NdAuSn in P63mc
functional: DFT (r2SCAN)
remark: 4f levels left out
calculated bandgap: 0.00 eV

sodium hexafluoroantimonate (NaSbF6) in R-3
functional: r2SCAN+rVV10
calculated bandgap: 6.23 eV

Ag4SnTe4 in I-42m
functional: hybrid DFT (HSE06)
calculated bandgap: 0.00 eV

1T-TaS2 in P-3m1
functional: r2SCAN+rVV10
calculated bandgap: 0.00 eV

NbSeSCl2 in P-1
functional: hybrid DFT (HSE06)
calculated bandgap: 2.27 eV

SrCu3Al2 in P6/mmm
functional: DFT (r2SCAN)
calculated bandgap: 0.00 eV

Ti2FeGa in Fm-3m
functional: DFT (r2SCAN)
calculated bandgap: 0.00 eV

BaSnTe2 in P4/mmm
functional: hybrid DFT (HSE06)
calculated bandgap: 1.00 eV

Cs2MnAuS4 in Amm2
functional: hybrid DFT (HSE06)
calculated bandgap: 2.39 eV

CsMg4Bi3 in P4/mmm
functional: SCAN0
calculated bandgap: 1.79 eV

2H-chromium diselenide
functional: hybrid DFT (HSE06)
calculated bandgap: 0.41 eV
experiment: CrSe2 (1H (trigonal prismatic) monolayer, P63/mmc): band gap = 0.75 eV (monolayer, film, nanostructure, scanning tunneling spectroscopy)

ordered CdTe0.25Se0.75 in Pmm2
functional: GW (G₀W₀@r2SCAN)
calculated bandgap: 1.50 eV

Ir2Si3Te3 in R-3
functional: hybrid DFT (HSE06)
calculated bandgap: 1.47 eV

Ba3Au2Hg2Sb4 in P-3m1
functional: hybrid DFT (HSE06)
calculated bandgap: 0.00 eV

YRhGe (110) in Pnma, t_film = 9.1 Å
functional: hybrid DFT (HSE06)
calculated bandgap: 0.00 eV

aluminum vanadate (AlVO4) in C2/m
functional: hybrid DFT (HSE06)
calculated bandgap: 3.86 eV

Sn4GeTe5 in I4, +1% biaxial strain in the (001) plane
functional: hybrid DFT (HSE06)
calculated bandgap: 0.77 eV

Cr3NiB6 in Amm2
functional: DFT (r2SCAN)
calculated bandgap: 0.00 eV

antiperovskite Sr3GeO in Pnma, uniaxial strain ∥ [010]: -1.2%
functional: PBEsol0
remark: doubtful: the k-mesh, or the interpolation on it, may be too coarse
calculated bandgap: 1.35 eV

KCu2AsBr6 in R-3
functional: hybrid DFT (HSE06)
calculated bandgap: 2.91 eV

CaLaMnFeO6 in Pc
functional: r2SCAN+U
calculated bandgap: 1.83 eV

Na2Pb3PuS6 in C2/m
functional: hybrid DFT (HSE06)
calculated bandgap: 1.24 eV

Mg2BeO3 in C2/c
functional: hybrid DFT (HSE06)
calculated bandgap: 5.79 eV

TaIrCu4 in F-43m
functional: hybrid DFT (HSE06)
calculated bandgap: 0.00 eV